When Co1 Ga1 Li1 V1 (space group F-43m, no. 216) is calculated with hybrid DFT (HSE06), the computed smallest valence-to-conduction band separation at the same k-point is 1.35 eV and the computed E_g (with SOC) is 1.33 eV.
When CsKV2Cl8 (space group R-3) is calculated with hybrid DFT (HSE06), the computed smallest valence-to-conduction band separation at the same k-point is 3.60 eV.
When SrCu2O2 (space group I41/amd) (on the r2SCAN structure) is calculated with r2SCAN0, the computed smallest valence-to-conduction band separation at the same k-point is 4.17 eV. When it is measured, the band gap is 3.3 eV (tetragonal, direct).
We ran hybrid DFT (HSE06) on Pb6O(BO3)3F (space group Pbcm) and found that its computed smallest valence-to-conduction band separation at the same k-point is 3.85 eV, its computed E_g (with SOC) is 3.67 eV and its computed smallest direct gap including spin–orbit coupling (SOC) is 3.67 eV.
When Fe5 O12 Ti3 (space group P1, no. 1) is calculated with hybrid DFT (HSE06), the computed smallest valence-to-conduction band separation at the same k-point is 1.70 eV.
When infinite-layer SrCuO2 is calculated with r2SCAN+U+rVV10, the computed smallest valence-to-conduction band separation at the same k-point is 1.35 eV. Measurements on SrCuO2 (Cmcm) find an optical gap of 1.42 eV (roughly, for light polarised along the Cu–O chains, at 300 K, by optical absorption and photoreflectance, on a single crystal).
We ran r2SCAN+U on SrMo2(PO4)3 (space group P-1) and found that its computed smallest valence-to-conduction band separation at the same k-point is 1.39 eV.
When C11H13NO2 (space group C2, no. 5) is calculated with hybrid DFT (HSE06), the computed smallest valence-to-conduction band separation at the same k-point is 4.27 eV and the computed E_g (with SOC) is 4.11 eV.
We ran hybrid DFT (HSE06) on F2 O6 P2 U1 (space group P-3m1, no. 164) and found that its computed smallest valence-to-conduction band separation at the same k-point is 3.53 eV.
We ran hybrid DFT (HSE06) on Hg3 O6 Te1 (space group Ia-3, no. 206) and found that its computed smallest valence-to-conduction band separation at the same k-point is 2.56 eV, its computed E_g (with SOC) is 2.54 eV and its computed smallest direct gap including spin–orbit coupling (SOC) is 2.54 eV.
When LiSrGdTe3 (space group Cmcm) is calculated with hybrid DFT (HSE06), the computed smallest valence-to-conduction band separation at the same k-point is 1.78 eV and the computed E_g (with SOC) is 1.35 eV.
We ran hybrid DFT (HSE06) on LiCdInO3 (space group P21/m) and found that its computed smallest valence-to-conduction band separation at the same k-point is 2.57 eV and its computed E_g (with SOC) is 2.52 eV.
We ran hybrid DFT (HSE06) on O6 Sb1 Sc1 Ti1 (space group P-31c, no. 163) and found that its computed smallest valence-to-conduction band separation at the same k-point is 4.58 eV, its computed E_g (with SOC) is 4.44 eV and its computed smallest direct gap including spin–orbit coupling (SOC) is 4.58 eV.
When Fe2 O5 Sr3 (space group Immm, no. 71) is calculated with hybrid DFT (HSE06), the computed smallest valence-to-conduction band separation at the same k-point is 2.31 eV and the computed E_g (with SOC) is 2.06 eV.
When Cr2 O9 Sr3 Ti1 (space group C2, no. 5) is calculated with hybrid DFT (HSE06), the computed smallest valence-to-conduction band separation at the same k-point is 2.30 eV.
When K3NpTi2Te6 (space group C2/m) is calculated with hybrid DFT (HSE06), the computed smallest valence-to-conduction band separation at the same k-point is 1.33 eV.
We ran PBE0 on olivine Co2SiO4 and found that its computed smallest valence-to-conduction band separation at the same k-point is 4.99 eV.
We ran DFT (r2SCAN) on F4 Ga1 In1 (space group C2/c, no. 15) and found that its computed smallest valence-to-conduction band separation at the same k-point is 3.28 eV.
We ran hybrid DFT (HSE06) on As2Te2S (space group R-3m) and found that its computed smallest valence-to-conduction band separation at the same k-point is 1.09 eV.
When C10H10CoF6O5 (space group P-1) is calculated with r2SCAN+rVV10, the computed smallest valence-to-conduction band separation at the same k-point is 1.65 eV.
We ran r2SCANh on Cu1 O10 P2 Ti2 (space group P2_1/c, no. 14) and found that its computed smallest valence-to-conduction band separation at the same k-point is 2.98 eV, its theoretical density is 3.62 g/cm3 and its formation energy ΔE_cp relative to the most competing phases is -5 meV/atom. Measurements on it find a density of 3.71 g/cm³ (α, powder).
We ran DFT (r2SCAN) on Br1 O1 Pr1 (space group P4/nmm, no. 129) (remark: 4f levels left out) and found that its computed smallest valence-to-conduction band separation at the same k-point is 4.99 eV.
We ran hybrid DFT (HSE06) on Cs2ZrAg2Po4 (space group C222) and found that its computed smallest valence-to-conduction band separation at the same k-point is 1.91 eV, its computed E_g (with SOC) is 1.52 eV and its computed smallest direct gap including spin–orbit coupling (SOC) is 1.75 eV.
When Cd1 S1 Se4 Zn4 (space group Imm2, no. 44) is calculated with DFT (r2SCAN), the computed smallest valence-to-conduction band separation at the same k-point is 1.75 eV.